Calculated properties

According to r²SCAN+rVV10, WSe2 in P-6m2, No. 187 (at 2 GPa) has a cell volume per atom of 20.5 Å³/atom. Experimentally, WSe2 (P63/mmc) at ambient pressure has a volume of 20.15 Å³/atom (diffraction).